1. tetragonal Sc₃TiRh₂ (space group P4mm): DFT-LDA volume 17.2 Å³/atom
2. ThCr2Si2-type BaPd₂As₂ (space group I4/mmm): r2SCANh volume 21.0 Å³/atom
3. orthorhombic Co₂B (dicobalt boride) (space group Fddd), FM: DFT (PBEsol) volume 8.4 Å³/atom [experimental value: Co2B (I4/mcm): volume = 8.85 Å³/atom (diffraction)]
4. orthorhombic Mg₃MoN₄ (space group Pmn2₁): HSE06 hybrid DFT volume 12.7 Å³/atom